Calculated properties

Compound, Space group, System, Theory, Remark, Result, observed
baddeleyite-type hafnium dioxide, -, defect pair of Zr incorporated on the Hf sublattice and In incorporated on the Hf sublattice, PBE0, -, pairing energy (> 0 is attractive) for (In_Hf-Zr_Hf)^{0} formed from In_Hf^{0} + Zr_Hf^{0} 0.01 eV; pairing energy (> 0 is attractive) for (In_Hf-Zr_Hf)^{-} formed from In_Hf^{-} + Zr_Hf^{0} 0.02 eV, -
KNaGdScS4, P21/c, -, r²SCAN, -, magnetic moment per atom 0.00 Bohr magnetons per atom, -
tetragonal Au2MgY2, P4/mbm, -, r²SCAN, -, "plasma energy 4.18 eV; v_F,rms 4.10 ×10⁵ m/s; product of resistivity and mean free path 13.1 ×10⁻¹⁶ Ω m²; minimum plasma frequency 4.04 eV; largest intraband plasma frequency 4.44 eV; ρλ product along the best axis 9.73 ×10⁻¹⁶ Ω m²", -
triclinic C15H9Br2NO3, P-1, -, r2SCAN+rVV10 shifted to the HSE06 gap, -, computed absorption threshold measured from the band-gap energy 0.05 eV; absorption threshold for vertical transitions at α = 10 μm⁻¹ 2.57 eV; absorption coefficient at 589 nm from direct transitions 0.00 per μm; maximum theoretical PV efficiency for a 0.5-micrometer-thick absorber (direct absorption only) 10.4 %, -
monolayer InSe on ZrSiSe, -, -, r2SCAN+rVV10, -, work of adhesion W_adh for rigid separation 0.283 J/m2; interface distance d 3.237 angstrom; contact work function 4.866 eV; vacuum level (VL) shift due to the added sheet 0.015 eV, -
Sr2BiSbO2Te3, Cm, -, HSE, -, E_f -1.44 eV atom⁻¹, -
triclinic C26H20B2Br2N4O4, P-1, -, r2SCAN+rVV10, -, electron band mass 9.60 m_0, -
monoclinic CuNaSTe2Zr, C2/m, -, r²SCAN, -, "L* 69; redness (a*) -6; CIELAB b* (+ yellow, − blue) 8; CIELAB chroma C* 10", -
tetragonal beryllium selenide, P42/mnm, "+2% [001] uniaxial strain, lateral dimensions fixed", PET-MAD-S 1.6 (machine-learned potential), without LO-TO splitting, highest-frequency Γ mode without LO–TO splitting 551 1/cm, "BeSe (F-43m): highest zone-centre phonon = 501 cm⁻¹ (film, Raman scattering)"
trigonal CdI6Pb2, P-31m, at a pressure of 1.5 GPa, DFT-LDA, without LO-TO splitting, highest-frequency Γ mode without LO–TO splitting 137 1/cm, -
CClSb, I4mm, at 1.5 GPa, HSE06+D3, -, stiffness matrix element C44 -3.19 GPa, -
cubic scandium(III) oxide, Ia-3, "Zn incorporated on the Sc sublattice, Wyckoff site 8a, (x, y, z) = (0, 0, 0), atomic chemical potentials minimizing the defect formation energy", r2SCAN with HSE06 band edges, -, defect formation energy at the valence band maximum (q = +2) 1.27 eV; defect formation energy at the valence band maximum (q = 0) 1.95 eV; defect formation energy at the valence band maximum (q = -1) 3.18 eV, -